Computed values

We ran PET-MAD, harmonic (on a structure that the potential relaxed and DFT didn't) on Cl1 Nb1 Se1 (space group P-3m1, #164) and found that its upper edge divided by lower edge of the lowest-frequency gap in the phonon spectrum computed with a machine-learning force field (1 without a gap) is 1.16, its EZP (ML potential) is 37.8 meV/atom, its MLIP vibrational entropy S_vib at 298 K is 87.6 J/(mol K) and its harmonic phonon heat capacity at 298 K calculated with a machine-learned potential is 68.4 J/(mol K).

When Mg1 N4 Th2 Zn1 (space group Pmc21, #26) is calculated with PET-MAD, harmonic (on a structure that the potential relaxed and DFT didn't), the upper edge divided by lower edge of the lowest-frequency gap in the phonon spectrum computed with a machine-learning force field (1 without a gap) is 1, the EZP (ML potential) is 52.9 meV/atom, the MLIP vibrational entropy S_vib at 298 K is 191.2 J/(mol K) and the harmonic phonon heat capacity at 298 K calculated with a machine-learned potential is 166.4 J/(mol K).

We ran PET-MAD, harmonic (on a structure that the potential relaxed and DFT didn't) on ZnBeSe2 (space group Cm) and found that its upper edge divided by lower edge of the lowest-frequency gap in the phonon spectrum computed with a machine-learning force field (1 without a gap) is 1.69, its EZP (ML potential) is 44.0 meV/atom, its MLIP vibrational entropy S_vib at 298 K is 113.6 J/(mol K) and its harmonic phonon heat capacity at 298 K calculated with a machine-learned potential is 87.2 J/(mol K).

When Cd1 Li2 S4 Si1 (space group I-4, #82) is calculated with a learned potential, harmonic, on a structure that the potential relaxed and DFT didn't, the upper edge divided by lower edge of the lowest-frequency gap in the phonon spectrum computed with a machine-learning force field (1 without a gap) is 1.22, the EZP (ML potential) is 51.2 meV/atom and the MLIP vibrational entropy S_vib at 298 K is 200.8 J/(mol K).

We ran a learned potential, harmonic, on a structure that the potential relaxed and DFT didn't on Ga1 Mo1 O4 (space group C2/m, #12) and found that its upper edge divided by lower edge of the lowest-frequency gap in the phonon spectrum computed with a machine-learning force field (1 without a gap) is 1, its EZP (ML potential) is 75.8 meV/atom and its MLIP vibrational entropy S_vib at 298 K is 95.4 J/(mol K).

When Ge2 Ni6 Si1 (space group P-62m, #189) is calculated with a learned potential, harmonic, on a structure that the potential relaxed and DFT didn't, the upper edge divided by lower edge of the lowest-frequency gap in the phonon spectrum computed with a machine-learning force field (1 without a gap) is 1.03, the EZP (ML potential) is 39.1 meV/atom and the MLIP vibrational entropy S_vib at 298 K is 257.4 J/(mol K).

We ran PET-OMat, harmonic, on a structure that the potential relaxed and DFT didn't on Co4 Li3 Mg1 O8 (space group R-3m, #166) and found that its upper edge divided by lower edge of the lowest-frequency gap in the phonon spectrum computed with a machine-learning force field (1 without a gap) is 1, its EZP (ML potential) is 68.9 meV/atom and its MLIP vibrational entropy S_vib at 298 K is 251 J/(mol K).

We ran a learned potential, harmonic, on a structure that the potential relaxed and DFT didn't on As2 Cu1 Sc1 (space group P4/nmm, #129) and found that its upper edge divided by lower edge of the lowest-frequency gap in the phonon spectrum computed with a machine-learning force field (1 without a gap) is 1, its EZP (ML potential) is 30.8 meV/atom and its MLIP vibrational entropy S_vib at 298 K is 130.8 J/(mol K).

We ran a learned potential, harmonic, on a structure that the potential relaxed and DFT didn't on N4 Ti3 (space group C2/m, #12) and found that its upper edge divided by lower edge of the lowest-frequency gap in the phonon spectrum computed with a machine-learning force field (1 without a gap) is 1, its EZP (ML potential) is 78.9 meV/atom and its MLIP vibrational entropy S_vib at 298 K is 100.8 J/(mol K).

We ran a learned potential, harmonic, on a structure that the potential relaxed and DFT didn't on As1 Cd1 H1 Sr1 (space group P3m1, #156) and found that its upper edge divided by lower edge of the lowest-frequency gap in the phonon spectrum computed with a machine-learning force field (1 without a gap) is 1.2, its EZP (ML potential) is 58.5 meV/atom and its MLIP vibrational entropy S_vib at 298 K is 128.0 J/(mol K).

We ran a learned potential, harmonic, on a structure that the potential relaxed and DFT didn't on NdC4SeI (space group Pm) and found that its upper edge divided by lower edge of the lowest-frequency gap in the phonon spectrum computed with a machine-learning force field (1 without a gap) is 1, its EZP (ML potential) is 108.7 meV/atom and its MLIP vibrational entropy S_vib at 298 K is 162.4 J/(mol K).

When CsTc3Te3 (space group P63/m) is calculated with a learned potential, harmonic, on a structure that the potential relaxed and DFT didn't, the upper edge divided by lower edge of the lowest-frequency gap in the phonon spectrum computed with a machine-learning force field (1 without a gap) is 1.14, the EZP (ML potential) is 25.8 meV/atom and the MLIP vibrational entropy S_vib at 298 K is 274.4 J/(mol K).

When Ba1 Ge3 Se6 (space group P1, #1) (element: Ba) is calculated with PET-MAD, harmonic (on a structure that the potential relaxed and DFT didn't), the upper edge divided by lower edge of the lowest-frequency gap in the phonon spectrum computed with a machine-learning force field (1 without a gap) is 1.05, the EZP (ML potential) is 25.3 meV/atom, the MLIP vibrational entropy S_vib at 298 K is 418 J/(mol K), the harmonic phonon heat capacity at 298 K calculated with a machine-learned potential is 238 J/(mol K) and the average vibrational frequency of Ba from a machine-learning potential is 57 1/cm.

When TlSr2PoO6 (space group P21/c) is calculated with PET-MAD, harmonic (on a structure that the potential relaxed and DFT didn't), the upper edge divided by lower edge of the lowest-frequency gap in the phonon spectrum computed with a machine-learning force field (1 without a gap) is 1.02, the EZP (ML potential) is 45.4 meV/atom, the MLIP vibrational entropy S_vib at 298 K is 275 J/(mol K) and the harmonic phonon heat capacity at 298 K calculated with a machine-learned potential is 217 J/(mol K).

We ran a learned potential, harmonic, on a structure that the potential relaxed and DFT didn't on Co1 Li1 P1 (space group P4/nmm, #129) and found that its upper edge divided by lower edge of the lowest-frequency gap in the phonon spectrum computed with a machine-learning force field (1 without a gap) is 1.05, its EZP (ML potential) is 52.2 meV/atom and its MLIP vibrational entropy S_vib at 298 K is 63.6 J/(mol K).

When H3 V2 Zr1 (space group R-3m, #166) (element: H) is calculated with a learned potential, harmonic, on a structure that the potential relaxed and DFT didn't, the upper edge divided by lower edge of the lowest-frequency gap in the phonon spectrum computed with a machine-learning force field (1 without a gap) is 3.4, the EZP (ML potential) is 146.1 meV/atom, the MLIP vibrational entropy S_vib at 298 K is 88.2 J/(mol K), the average vibrational frequency of H from a machine-learning potential is 1364 1/cm and the one-dimensional root-mean-square displacement of hydrogen at 298 K (MLIP) is 0.127 Å.

We ran PET-MAD, harmonic (on a structure that the potential relaxed and DFT didn't) on Ag3 Sb1 (space group Cmcm, #63) and found that its upper edge divided by lower edge of the lowest-frequency gap in the phonon spectrum computed with a machine-learning force field (1 without a gap) is 1, its EZP (ML potential) is 17.1 meV/atom, its MLIP vibrational entropy S_vib at 298 K is 189.6 J/(mol K) and its harmonic phonon heat capacity at 298 K calculated with a machine-learned potential is 98.0 J/(mol K). In the lab, Ag3 Sb1 (Pmm2) shows a standard entropy of 195.9 J/(mol K) (298.15 K, solid-state galvanic cell). In the lab, Ag3 Sb1 (phase not stated) shows a heat capacity of 101.7 J/(mol K) (298 K).

We ran a learned potential, harmonic, on a structure that the potential relaxed and DFT didn't on Ca2 O6 Sr1 W1 (space group R3, #146) and found that its upper edge divided by lower edge of the lowest-frequency gap in the phonon spectrum computed with a machine-learning force field (1 without a gap) is 1.1, its EZP (ML potential) is 62.3 meV/atom and its MLIP vibrational entropy S_vib at 298 K is 211 J/(mol K).

When Ac1 I6 Pr1 (space group P-6, #174) is calculated with PET-OMat, harmonic (on a structure that the potential relaxed and DFT didn't), the upper edge divided by lower edge of the lowest-frequency gap in the phonon spectrum computed with a machine-learning force field (1 without a gap) is 1, the EZP (ML potential) is 13.9 meV/atom, the MLIP vibrational entropy S_vib at 298 K is 420.0 J/(mol K) and the harmonic phonon heat capacity at 298 K calculated with a machine-learned potential is 196.8 J/(mol K).

When H-phase Ti2AlC is calculated with a learned potential, harmonic, on a structure that the potential relaxed and DFT didn't, the upper edge divided by lower edge of the lowest-frequency gap in the phonon spectrum computed with a machine-learning force field (1 without a gap) is 1.02, the EZP (ML potential) is 65.8 meV/atom and the MLIP vibrational entropy S_vib at 298 K is 71.6 J/(mol K).

We ran a learned potential, harmonic, on a structure that the potential relaxed and DFT didn't on Tc3 Ti4 Zr1 (space group P4/mmm, #123) and found that its upper edge divided by lower edge of the lowest-frequency gap in the phonon spectrum computed with a machine-learning force field (1 without a gap) is 1, its EZP (ML potential) is 34.4 meV/atom and its MLIP vibrational entropy S_vib at 298 K is 239.2 J/(mol K).

We ran a learned potential, harmonic, on a structure that the potential relaxed and DFT didn't on Al2 Ca1 O4 (space group P63, #173) and found that its upper edge divided by lower edge of the lowest-frequency gap in the phonon spectrum computed with a machine-learning force field (1 without a gap) is 1.04, its EZP (ML potential) is 83.3 meV/atom and its MLIP vibrational entropy S_vib at 298 K is 111.3 J/(mol K). In the lab, Al2 Ca1 O4 (P21/c) shows a standard entropy of 114.22 J/(mol K) (298 K).

We ran PET-OMat, harmonic, on a structure that the potential relaxed and DFT didn't on Co1 La1 O3 (space group P-1, #2) and found that its upper edge divided by lower edge of the lowest-frequency gap in the phonon spectrum computed with a machine-learning force field (1 without a gap) is 1, its EZP (ML potential) is 50.3 meV/atom and its MLIP vibrational entropy S_vib at 298 K is 120.0 J/(mol K).

When Lu1 Pd1 Zn1 (space group P-62m, #189) is calculated with a learned potential, harmonic, on a structure that the potential relaxed and DFT didn't, the upper edge divided by lower edge of the lowest-frequency gap in the phonon spectrum computed with a machine-learning force field (1 without a gap) is 1.05, the EZP (ML potential) is 21.2 meV/atom and the MLIP vibrational entropy S_vib at 298 K is 126.0 J/(mol K).